Computed values

DFT (r2SCAN) gives Y3Co4B4N3 (I4/mmm) an energy above the convex hull of 34 meV atom⁻¹, a cohesive energy of 6.02 eV per atom, a total DOS at the Fermi energy of 0.22 per eV per atom, a bare electronic specific heat coefficient γ of 7.3 mJ/(mol K²) and a calculated density of 6.47 g/cm3.
DFT (r2SCAN) predicts that IrRhTaTi (I-4m2) has an energy above the convex hull of 69 meV atom⁻¹, a cohesive energy of 7.01 eV per atom, a total DOS at the Fermi energy of 0.80 per eV per atom, a bare electronic specific heat coefficient γ of 7.56 mJ/(mol K²), a calculated density of 14.19 g/cm3 and a ΔEf with SOC of -0.709 eV per atom.
DFT (r2SCAN) gives Al6CuLa2Si4 (R-3m) an energy above the convex hull of 3 meV atom⁻¹, a cohesive energy of 4.41 eV per atom, a total DOS at the Fermi energy of 0.24 per eV per atom, a bare electronic specific heat coefficient γ of 7.4 mJ/(mol K²) and a calculated density of 3.87 g/cm3.
r2SCAN with the coupling to phonons predicts that rock-salt tin monoarsenide has a r2SCAN Sommerfeld coefficient of 2.25 mJ/(mol K²). In experiments on it, the Sommerfeld coefficient is 2.18 mJ/(mol K²).
DFT (r2SCAN) predicts that In3Pt12Pd (P4/mmm) has an energy above the convex hull of 6 meV atom⁻¹, a cohesive energy of 5.30 eV per atom, a total DOS at the Fermi energy of 0.89 per eV per atom, a bare electronic specific heat coefficient γ of 33.4 mJ/(mol K²), a calculated density of 18.2 g/cm3 and a ΔEf with SOC of -0.304 eV per atom.
DFT (r2SCAN) predicts that Ti3FePt12 (P4/mmm) has an energy above the convex hull of 0.0 meV atom⁻¹, a cohesive energy of 6.21 eV per atom, a total DOS at the Fermi energy of 0.34 per eV per atom, a bare electronic specific heat coefficient γ of 12.8 mJ/(mol K²), a calculated density of 17.62 g/cm3 and a ΔEf with SOC of -0.759 eV per atom.
DFT (r2SCAN) gives V9Ti4 (R-3m) an energy above the convex hull of 127 meV atom⁻¹, a cohesive energy of 4.56 eV per atom, a total DOS at the Fermi energy of 1.01 per eV per atom, a bare electronic specific heat coefficient γ of 30.8 mJ/(mol K²) and a calculated density of 5.68 g/cm3.
DFT (r2SCAN) predicts that Ca2InOsO6 (P21/c) has a S_vib at 50 K of 11 J/(mol K), a S_vib at 100 K of 48 J/(mol K), a S_vib at 200 K of 132 J/(mol K), a S_vib at 298 K of 204 J/(mol K), a S_vib at 600 K of 357 J/(mol K) and a S_vib at 1000 K of 479 J/(mol K).
DFT (r2SCAN) predicts that AgIrBa4 (C2/c) has an energy above the convex hull of 38 meV atom⁻¹, a cohesive energy of 3.23 eV per atom, a total DOS at the Fermi energy of 0.39 per eV per atom, a bare electronic specific heat coefficient γ of 5.52 mJ/(mol K²), a calculated density of 5.47 g/cm3 and a ΔEf with SOC of -0.183 eV per atom.
DFT (r2SCAN) predicts that In2Zn2Au4Sc3 (P-3m1) has an energy above the convex hull of 52 meV atom⁻¹, a cohesive energy of 3.65 eV per atom, a total DOS at the Fermi energy of 0.52 per eV per atom, a bare electronic specific heat coefficient γ of 13.4 mJ/(mol K²), a calculated density of 9.74 g/cm3 and a ΔEf with SOC of -0.634 eV per atom.
DFT (r2SCAN) predicts that WSc3C3 (Cmcm) has an energy above the convex hull of 52 meV atom⁻¹, a cohesive energy of 6.67 eV per atom, a total DOS at the Fermi energy of 0.56 per eV per atom, a bare electronic specific heat coefficient γ of 9.17 mJ/(mol K²), a calculated density of 5.97 g/cm3 and a ΔEf with SOC of -0.533 eV per atom.
PBEsol+DMFT predicts that Ru2B3 (P63/mmc) ([11-20], [0001] shear strain component = +2.25%) has a Sommerfeld coefficient γ of 2.555 mJ/(mol K²).
DFT (r2SCAN) gives GaInZn2Sr (I4mm) an energy above the convex hull of 50 meV atom⁻¹, a cohesive energy of 2.37 eV per atom, a total DOS at the Fermi energy of 0.31 per eV per atom, a bare electronic specific heat coefficient γ of 3.65 mJ/(mol K²) and a calculated density of 6.06 g/cm3.
DFT (r2SCAN) predicts that Sn3NbTi5 (P63/mcm) has an energy above the convex hull of 26 meV atom⁻¹, a cohesive energy of 4.76 eV per atom, a total DOS at the Fermi energy of 0.64 per eV per atom, a bare electronic specific heat coefficient γ of 13.59 mJ/(mol K²), a calculated density of 6.93 g/cm3 and a ΔEf with SOC of -0.355 eV per atom.
DFT (r2SCAN) gives Ga3NiCa2 (Cm) an energy above the convex hull of 41 meV atom⁻¹, a cohesive energy of 3.40 eV per atom, a total DOS at the Fermi energy of 0.37 per eV per atom, a bare electronic specific heat coefficient γ of 5.28 mJ/(mol K²) and a calculated density of 4.86 g/cm3.
DFT (r2SCAN) predicts that Al2Fe2Mn2CrW (P-4m2) has an energy above the convex hull of 112 meV atom⁻¹, a cohesive energy of 4.37 eV per atom, a total DOS at the Fermi energy of 0.83 per eV per atom, a bare electronic specific heat coefficient γ of 15.76 mJ/(mol K²), a calculated density of 7.83 g/cm3 and a ΔEf with SOC of -0.058 eV per atom.
r2SCAN+rVV10 predicts that a-(ZnO)0.723(WO3)0.213(In2O3)0.064 (remark: a learned potential made the glass) has a vibrational entropy S_vib at 300 K of 2.81 k_B per atom and a zero-point energy per atom of 63.0 meV atom⁻¹.
PET-OMat, harmonic, on a structure that the potential relaxed and DFT didn't gives Cu2PtTi (P21/m) an ω_upper/ω_lower of the lowest phonon gap (MLIP, 1 if none) of 1, a MLIP zero-point energy E_ZPE of 29.7 meV atom⁻¹ and a vibrational entropy at 298 K by a learned potential of 137.2 J/(mol K).
PET-OMAD-S (machine-learned potential) predicts that wolframite indium orthoniobate (InNbO4) has a minimum optical phonon frequency ω_min at the Γ point (imaginary modes negative) of 113.5 cm⁻¹, a linear CTE α_avg (300 K) of 3.870 ppm/K, a mean Gruneisen parameter ⟨γ⟩ (300 K) of 0.736, a constant-pressure heat capacity (Cp) at 300 K of 115.68 J/(mol K) and an entropy S at T = 298.15 K of 115.92 J/(mol K).
PBEsol+DMFT predicts that the ordered FeGa0.2Al0.8(110) surface (P4/mmm) (slab thickness = 4.0 Å) has a Sommerfeld coefficient γ of 31.72 mJ/(mol K²).
DFT (r2SCAN) gives AgZnMn4Se8 (F-43m) an energy above the convex hull of 16 meV atom⁻¹, a cohesive energy of 3.36 eV per atom, a total DOS at the Fermi energy of 0.31 per eV per atom, a bare electronic specific heat coefficient γ of 10.1 mJ/(mol K²) and a calculated density of 5.55 g/cm3.
DFT (r2SCAN) gives ZnK2Si2O6 (C2221) a heat capacity at 50 K and constant volume of 45 J/(mol K), a heat capacity at 100 K and constant volume of 98 J/(mol K), a heat capacity at 200 K and constant volume of 160 J/(mol K), a heat capacity at 298 K and constant volume of 196 J/(mol K), a heat capacity at 600 K and constant volume of 245 J/(mol K) and a heat capacity at 1000 K and constant volume of 263 J/(mol K).
DFT (r2SCAN) predicts that HfTiCN (R3m) has an energy above the convex hull of 53 meV atom⁻¹, a cohesive energy of 7.35 eV per atom, a total DOS at the Fermi energy of 0.30 per eV per atom, a bare electronic specific heat coefficient γ of 2.84 mJ/(mol K²), a calculated density of 9.55 g/cm3 and a ΔEf with SOC of -1.488 eV per atom.
DFT (r2SCAN) predicts that Mg5Ag2In2 (Cmce) has an energy above the convex hull of 99 meV atom⁻¹, a cohesive energy of 2.19 eV per atom, a total DOS at the Fermi energy of 0.37 per eV per atom, a bare electronic specific heat coefficient γ of 7.74 mJ/(mol K²) and a calculated density of 4.71 g/cm3.
r2SCAN+rVV10 gives BiPb6Sb2I3 (C2/m) an energy above the convex hull of 5 meV atom⁻¹, a cohesive energy of 2.90 eV per atom, a total DOS at the Fermi energy of 0.006 per eV per atom, a bare electronic specific heat coefficient γ of 0.18 mJ/(mol K²), a calculated density of 7.99 g/cm3 and a ΔEf with SOC of -0.251 eV per atom.
DFT (r2SCAN) predicts that Sr2Pt4Ge3P (P-4m2) has an energy above the convex hull of 45 meV atom⁻¹, a cohesive energy of 4.99 eV per atom, a total DOS at the Fermi energy of 0.44 per eV per atom, a bare electronic specific heat coefficient γ of 10.4 mJ/(mol K²), a calculated density of 10.3 g/cm3 and a ΔEf with SOC of -0.842 eV per atom.
DFT (r2SCAN) predicts that Ca3Ni4Al2 (C2/m) has an energy above the convex hull of 32 meV atom⁻¹, a cohesive energy of 3.89 eV per atom, a total DOS at the Fermi energy of 0.57 per eV per atom, a bare electronic specific heat coefficient γ of 12.06 mJ/(mol K²) and a calculated density of 4.01 g/cm3.
r2SCAN+rVV10 predicts that Cs2SiSe4 (C2/m) has a heat capacity at 50 K and constant volume of 91.0 J/(mol K), a heat capacity at 100 K and constant volume of 127.4 J/(mol K), a heat capacity at 200 K and constant volume of 154.0 J/(mol K), a heat capacity at 298 K and constant volume of 163.8 J/(mol K), a heat capacity at 600 K and constant volume of 171.5 J/(mol K) and a heat capacity at 1000 K and constant volume of 173.6 J/(mol K).
DFT (r2SCAN) gives CaCTeO5 (Pbca) a S_vib at 50 K of 11.2 J/(mol K), a S_vib at 100 K of 42.4 J/(mol K), a S_vib at 200 K of 104.0 J/(mol K), a S_vib at 298 K of 154.4 J/(mol K), a S_vib at 600 K of 263.2 J/(mol K) and a S_vib at 1000 K of 356.0 J/(mol K).
DFT (r2SCAN) predicts that amorphous Fe74B26 (remark: a learned potential made the glass) has a vibrational entropy S_vib at 300 K of 2.80 k_B per atom and a zero-point energy per atom of 53.8 meV atom⁻¹.
r2SCAN+rVV10 gives amorphous Si57C31N12 at 2.736 g/cm³ (remark: a learned potential made the glass) a vibrational entropy S_vib at 300 K of 1.47 k_B per atom and a zero-point energy per atom of 93.8 meV atom⁻¹.
PBEsol+DMFT gives WNb2TaS8 (Imm2) a Sommerfeld coefficient γ of 20.33 mJ/(mol K²).